DFT results

| formula | space group | system | theory | remark | result | measured |
|---|---|---|---|---|---|---|
| K2 Np1 O6 Sn1 | Fm$\bar{3}$m, #225 | - | DFT-HSE06 | - | computed E$_g$^dir 3.41 eV | - |
| reidite (ZrSiO4) | I41/a | interstitial Si | r2SCAN with HSE06 band edges | further charges may be stable | (+2/+4) level relative to the valence band maximum 4.17 eV; (+2/+4) level's depth below the conduction band minimum 1.81 eV; (0/+2) level relative to the valence band maximum 4.74 eV; (0/+2) level's depth below the conduction band minimum 1.24 eV | - |
| gahnite (zinc aluminate) | - | -2% biaxial strain in the (110) plane | DFT-PBEsol | - | lowest zone-center optical phonon frequency (negative if imaginary) 188.9 1/cm; relative permittivity ε$_r$ (electronic contribution, averaged over directions) 3.457; direction-averaged n(0) 1.859 | unstrained ZnAl2O4 (Fd-3m): refractive index = 1.775 (powder, at 589 nm, grain immersion in white light) |
| SmRu2Si2 | I4/mmm | - | DFT-r2SCAN | - | principal EFG component V$_{zz}$ at the Ru site 5.99 ×10²¹ V/m²; η$_Q$(Ru) 0.00; magnitude of e²qQ/h at the Ru site 66.7 MHz; highest zero-field quadrupole resonance frequency of the Ru nuclei 20.0 MHz; principal EFG component V$_{zz}$ at the Si site 2.69 ×10²¹ V/m²; η$_Q$(Si) 0.00 | - |
| C$_{14}$H$_8$N$_2$Se$_3$ | Pca2$_1$, #29 | at 8 GPa | PET-OMat-S+D3(BJ) (machine-learned potential) | - | volume per atom 9 Å3/atom | C14H8N2Se3 (Pca21) at ambient pressure: volume = 12.67 Å³/atom (296 K, diffraction) |
| YNbO4 | P2/c | -2.4% uniaxial strain along [100] | DFT-r2SCAN | - | E(ε) − E(0) 5.475 meV per atom; uniaxial tensile stress (negative in compression) -5.913 GPa | - |
| Ga4 Mg1 O7 | C2/c, #15 | O interstitial (O$_\text{i}$) | r2SCAN with HSE06 band edges | - | (-2/-1) level relative to the valence band maximum 3.07 eV; (-2/-1) level's depth below the conduction band minimum 1.44 eV | - |
| Br4 Cu1 Li2 Na1 | I$\bar{4}$2m, #121 | - | DFT-HSE06 | - | computed band gap E$_g$ 4.0 eV | - |
| C$_8$H$_6$F$_4$ | P$\bar{1}$, #2 | - | EV93 | doubtful | m$_h$* (harmonic average over directions) 5.928 m₀ | - |
| Ba1 Cu7 K3 S6 | C2/m, #12 | electron carriers | HSE06 + spin-orbit coupling | - | Seebeck coefficient S at T = 600 K and doping concentration 1e+18 cm⁻³ -561 μV/K; Seebeck coefficient S at T = 600 K and doping concentration 1e+19 cm⁻³ -363 μV/K; Seebeck coefficient S at T = 600 K and doping concentration 1e+20 cm⁻³ -167 μV/K; Seebeck coefficient S at T = 600 K and doping concentration 1e+21 cm⁻³ -28 μV/K | - |
| Li5Au5Sb | P3m1 | (01-14) surface | r2SCAN+rVV10 | - | specific surface energy 0.8 J m-2 | - |
| Ba2Pt3AgSi4 | P-4m2 | - | DFT-r2SCAN | - | interband imaginary permittivity ε″ at 3 eV 6.8; interband imaginary permittivity ε″ at 5 eV 6.6 | - |
| Cu1 Mn2 O3 | Cm, #8 | - | r2SCAN+U | - | bulk modulus 114 GPa | - |
| C3H9SBr | P21/m | - | r2SCAN+rVV10 | - | magnitude of e²qQ/h at the Br site 6.33 MHz; highest zero-field quadrupole resonance frequency of the Br nuclei 3.58 MHz | - |
| H1 Hg1 S1 | P2$_1$/c, #14 | - | r2SCAN+rVV10 shifted to the HSE06 gap | - | computed blueshift of the absorption onset from the bandgap 0.28 eV; direct absorption onset at α = 10 μm⁻¹ 3.23 eV; direct contribution to the absorption coefficient at 589 nm 0.00 per μm; ideal solar cell efficiency for a 0.5 μm thick absorber with direct absorption only 7.0 % | - |
| C$_{14}$H$_{24}$CuN$_2$O$_{10}$S$_4$ | P$\bar{1}$, #2 | - | r2SCAN+rVV10 shifted to the HSE06 gap | - | direct absorption onset at α = 1 μm⁻¹ 4.72 eV; computed blueshift of the absorption onset from the bandgap 0.77 eV; direct absorption onset at α = 10 μm⁻¹ 4.83 eV; direct contribution to the absorption coefficient at 589 nm 0.00 per μm; ideal solar cell efficiency for a 0.5 μm thick absorber with direct absorption only 0.0 % | - |